CaCuO2 in P4/mmm, +3.6% shear strain between [001] and [100] | DFT (PBEsol) | electronic density of states near the Fermi level (within about 0.2 eV) 0.178 states/eV per atom | average vF 6.615 10⁵ m/s | E_strained − E_unstrained 1.856 meV/atom | shear stress component 1.436 GPa
Ta8Cr in I4/mmm, tetragonal | HSE06 hybrid DFT | electronic density of states near the Fermi level (within about 0.2 eV) 0.993 states/eV per atom
La2Hg6SiGe in Amm2 | DFT (PBEsol) | electronic density of states near the Fermi level (within about 0.2 eV) 0.313 states/eV per atom
MoCo3Si4 in R3, rhombohedral | MS-PBEl | electronic density of states near the Fermi level (within about 0.2 eV) 0.674 states/eV per atom
Zr2AgAuZn2 in P-6m2 | DFT (PBEsol) | electronic density of states near the Fermi level (within about 0.2 eV) 0.538 states/eV per atom | isotropic shear modulus μ (Hill approximation) 54.06 GPa | Hill-averaged Young's modulus 142.0 GPa | elastic modulus C11 247.3 GPa | elastic modulus C12 93.21 GPa | elastic modulus C13 76.82 GPa
AuSbS in Pmn2_1, orthorhombic | TASK | electronic density of states near the Fermi level (within about 0.2 eV) 0.167 states/eV per atom
Nb8Mn in I4/mmm | DFT (PBEsol) | electronic density of states near the Fermi level (within about 0.2 eV) 1.157 states/eV per atom | isotropic shear modulus μ (Hill approximation) 31.71 GPa | Hill-averaged Young's modulus 90.13 GPa | elastic modulus C11 277.8 GPa | elastic modulus C12 140.8 GPa | elastic modulus C13 149.9 GPa
SrCuO2 in Cmcm, -2.4% uniaxial strain along [001] | WC | electronic density of states near the Fermi level (within about 0.2 eV) 0.172 states/eV per atom | E_strained − E_unstrained 5.349 meV/atom | uniaxial stress (tension positive) -5.115 GPa
NaZrS2 in R-3m, rhombohedral, (11-20) face, film thickness 7.2 Å | optB88-vdW | electronic density of states near the Fermi level (within about 0.2 eV) 0.391 states/eV per atom
Ta3NbMo4 in P4/mmm, tetragonal | rSCAN | electronic density of states near the Fermi level (within about 0.2 eV) 0.650 states/eV per atom
B11 TiCu, +0.75% shear, axes [001] and [100] | r2SCAN meta-GGA | electronic density of states near the Fermi level (within about 0.2 eV) 0.582 states/eV per atom | average vF 3.878 10⁵ m/s | E_strained − E_unstrained 0.210 meV/atom | shear stress component 0.651 GPa
TiCu2Al in Fm-3m, +2.4% biaxial strain in the (111) plane | r2SCAN meta-GGA | electronic density of states near the Fermi level (within about 0.2 eV) 0.417 states/eV per atom | average vF 5.128 10⁵ m/s | E_strained − E_unstrained 14.76 meV/atom | average in-plane stress (tensile positive) 7.303 GPa
HfIr2In in P4/mmm, tetragonal | HISS+SOC | electronic density of states near the Fermi level (within about 0.2 eV) 0.231 states/eV per atom | average vF 7.996 10⁵ m/s
Nb2C in P-3m1, trigonal, +1.5% (10-10) biaxial strain | AM05 | electronic density of states near the Fermi level (within about 0.2 eV) 0.427 states/eV per atom | average vF 3.993 10⁵ m/s | E_strained − E_unstrained 4.385 meV/atom | average in-plane stress (tensile positive) 4.668 GPa
Sn3S2Te4 in P3m1, trigonal, +4.5% [11-20] uniaxial strain | HSE06+D3(BJ) | electronic density of states near the Fermi level (within about 0.2 eV) 0.306 states/eV per atom
bcc Mo, under uniaxial strain of +3% in the [001] direction, other dimensions fixed | DFT-LDA | electronic density of states near the Fermi level (within about 0.2 eV) 0.662 states/eV per atom | average vF 7.512 10⁵ m/s | orientationally averaged unscreened plasma frequency 8.337 eV | intraband plasma frequency ωp (E ∥ ab) 8.372 eV | intraband plasma energy for polarisation parallel to the c axis 8.268 eV | ρ0λ averaged over transport directions 6.243 10⁻¹⁶ Ω m² [experimental value: Mo (Im-3m): product of resistivity and mean free path 6.2 10⁻¹⁶ Ω m² (film, 295 K, by Fuchs' model, Fuchs-Sondheimer fit of resistivity against thickness); unstrained Mo (Im-3m): plasma energy 7.5 eV, plasma energy 7.46 eV (Drude fit by eye to infrared optical constants)]